First-principles data

RbK2PbCl5 (space group Immm) was studied in r2SCAN+rVV10 shifted to the HSE06 gap, where its index of refraction for a-polarized light (589 nm) equals 1.80, its n (E ∥ b, λ = 589 nm) equals 1.70 and its refractive index along the c axis at 589 nm equals 1.73. Within r2SCAN shifted to the HSE06 gap, Sr2PtO4 (space group Pbam) is found to have an index of refraction for a-polarized light (589 nm) of 2.17, a n (E ∥ b, λ = 589 nm) of 2.13 and a refractive index along the c axis at 589 nm of 2.38. Within r2SCAN+rVV10 shifted to the HSE06 gap, Tl2HgCl3F (space group Immm) is found to have an index of refraction for a-polarized light (589 nm) of 2.05, a n (E ∥ b, λ = 589 nm) of 2.12 and a refractive index along the c axis at 589 nm of 2.21. Sr3Cu2RhO9 (space group P-3m1) was studied in r2SCAN shifted to the HSE06 gap, where its n_o(589 nm) equals 3.34 and its refractive index along the c axis at 589 nm equals 3.72. Li4CoHfO6 (space group C2) was studied in r2SCAN+U shifted to the HSE06 gap, where its refractive index along c* at a wavelength of 589 nm equals 2.21, its refractive index at 589 nm for light polarized at 40° to b equals 2.34 and its n(589 nm) at 40° from the a axis equals 2.34. HfZr2Pt4Sb4 (space group I-42m) was studied in r2SCAN shifted to the HSE06 gap, where its n_o(589 nm) equals 5.34 and its refractive index along the c axis at 589 nm equals 5.21. Cs2Cr2UO9(NO3)2 (space group P-1) was studied in r2SCAN shifted to the HSE06 gap, where its n(589 nm) at 37° from the a axis equals 1.79, its refractive index at 589 nm at 43° to the c axis equals 1.86 and its refractive index at 589 nm for light polarized at 36° to b equals 1.93. Within r2SCAN+rVV10 shifted to the HSE06 gap, In2Sn2S5 (space group C2/m) is found to have a n(589 nm) at 59° from the a axis of 2.75, a refractive index at 589 nm at 30° to the c axis of 3.61 and a n (E ∥ b, λ = 589 nm) of 3.69. MgNiF5 (space group C2/c) was studied in r2SCAN+U shifted to the HSE06 gap, where its refractive index along the c axis at 589 nm equals 1.50, its RI (589 nm, ⊥ bc plane) equals 1.65 and its n (E ∥ b, λ = 589 nm) equals 1.67. Ag3BeF5 (space group I4/mcm) was studied in r2SCAN shifted to the HSE06 gap, where its n_o(589 nm) equals 1.75 and its refractive index along the c axis at 589 nm equals 1.72. Nd3UO6Cl3 (space group P63/m) was studied in r2SCAN shifted to the HSE06 gap, where its n_o(589 nm) equals 2.15 and its refractive index along the c axis at 589 nm equals 2.20. Within r2SCAN+rVV10 shifted to the HSE06 gap, BaGa4Se7 (space group Pc) is found to have a n (E ∥ b, λ = 589 nm) of 2.67, a refractive index along c* at a wavelength of 589 nm of 2.71 and an index of refraction for a-polarized light (589 nm) of 2.75. When BaGa4Se7 (Pc) is measured, the refractive index is 2.6436 (at 587.5 nm, middle principal value, 298 K, prism). Au2P7 (space group C2/m) was studied in r2SCAN shifted to the HSE06 gap, where its n(589 nm) at 42° from the a axis equals 4.32, its n (E ∥ b, λ = 589 nm) equals 4.45 and its refractive index at 589 nm at 24° to the c axis equals 4.67. Within r2SCAN+U shifted to the HSE06 gap, MgNi4O5(O2)2 (space group P2/c) is found to have a refractive index at 589 nm nearly normal to the bc plane of 2.54, a n (E ∥ b, λ = 589 nm) of 1.94 and a refractive index at 589 nm at 6° to the c axis of 2.56. RbLiTeI6 (space group P312) was studied in r2SCAN+rVV10 shifted to the HSE06 gap, where its n_o(589 nm) equals 2.93 and its refractive index along the c axis at 589 nm equals 2.71. Re4Si7 (space group Cm) was studied in r2SCAN shifted to the HSE06 gap, where its n(589 nm) at 20° from the a axis equals 4.18, its n (E ∥ b, λ = 589 nm) equals 4.26 and its refractive index at 589 nm at 23° to the c axis equals 5.62. Within r2SCAN+rVV10 shifted to the HSE06 gap, Rb3Al2As3 (space group P21/m) is found to have a refractive index at 589 nm nearly normal to the bc plane of 2.77, a refractive index at 589 nm at 6° to the c axis of 3.03 and a n (E ∥ b, λ = 589 nm) of 3.06. NdCoB5O10 (space group P21/c) was studied in r2SCAN+U shifted to the HSE06 gap, where its n(589 nm) at 12° from the a axis equals 1.75, its n (E ∥ b, λ = 589 nm) equals 1.78 and its refractive index at 589 nm at 53° to the c axis equals 1.79. KNaZrSe3 (space group C2/c) was studied in r2SCAN+rVV10 shifted to the HSE06 gap, where its n(589 nm) at 27° from the a axis equals 2.36, its n (E ∥ b, λ = 589 nm) equals 2.65 and its refractive index at 589 nm at 13° to the c axis equals 2.73. GaAlO3 (space group Pna21) was studied in r2SCAN shifted to the HSE06 gap, where its index of refraction for a-polarized light (589 nm) equals 1.82, its n (E ∥ b, λ = 589 nm) equals 1.82 and its refractive index along the c axis at 589 nm equals 1.80. La2NH3 (space group C2/m) was studied in r2SCAN shifted to the HSE06 gap, where its n(589 nm) at 25° from the a axis equals 2.52, its n (E ∥ b, λ = 589 nm) equals 2.54 and its refractive index at 589 nm at 35° to the c axis equals 2.56. RbNaLiAs (space group R3m) was studied in r2SCAN+rVV10 shifted to the HSE06 gap, where its n_o(589 nm) equals 2.71 and its refractive index along the c axis at 589 nm equals 3.24. MnOF (space group R-3m) was studied in r2SCAN+U shifted to the HSE06 gap, where its n_o(589 nm) equals 2.54 and its refractive index along the c axis at 589 nm equals 2.40. MnRe2O8 (space group C2/m) was studied in r2SCAN+U+rVV10 shifted to the HSE06 gap, where its refractive index at 589 nm at 27° to the c axis equals 2.08, its n (E ∥ b, λ = 589 nm) equals 2.12 and its n(589 nm) at 29° from the a axis equals 2.15. Within r2SCAN+rVV10 shifted to the HSE06 gap, C12H8BrClN2O4 (space group P-1) is found to have a n(589 nm) at 38° from the a axis of 1.52, a refractive index at 589 nm for light polarized at 41° to b of 1.97 and a refractive index at 589 nm at 26° to the c axis of 2.08. K4OsO4 (space group C2/m) was studied in r2SCAN shifted to the HSE06 gap, where its n(589 nm) at 26° from the a axis equals 1.77, its refractive index at 589 nm for light polarized at 32° to b equals 1.99 and its refractive index at 589 nm at 52° to the c axis equals 2.00. Within r2SCAN+rVV10 shifted to the HSE06 gap, LaCeGeCl2 (space group P3m1) is found to have a n_o(589 nm) of 2.75 and a refractive index along the c axis at 589 nm of 3.32. Sr8Bi5Cl (space group I-4) was studied in r2SCAN+rVV10 shifted to the HSE06 gap, where its n_o(589 nm) equals 4.03 and its refractive index along the c axis at 589 nm equals 4.19. EuIn2Se2S2 (space group Cccm) was studied in r2SCAN+rVV10 shifted to the HSE06 gap, where its index of refraction for a-polarized light (589 nm) equals 2.82, its n (E ∥ b, λ = 589 nm) equals 2.53 and its refractive index along the c axis at 589 nm equals 2.72. Within r2SCAN+rVV10 shifted to the HSE06 gap, C16H14BaO8 (space group C2/c) is found to have a refractive index at 589 nm at 48° to the c axis of 1.54, a n (E ∥ b, λ = 589 nm) of 1.83 and a n(589 nm) at 37° from the a axis of 1.92. Sr4Sn4O11 (space group Pm) was studied in r2SCAN shifted to the HSE06 gap, where its refractive index at 589 nm at 32° to the c axis equals 2.26, its n(589 nm) at 32° from the a axis equals 2.27 and its n (E ∥ b, λ = 589 nm) equals 2.80. Ag2ZnF5 (space group Cc) was studied in r2SCAN shifted to the HSE06 gap, where its n(589 nm) at 4° from the a axis equals 1.27, its n (E ∥ b, λ = 589 nm) equals 1.54 and its refractive index approximately perpendicular to (001) at a wavelength of 589 nm equals 1.87.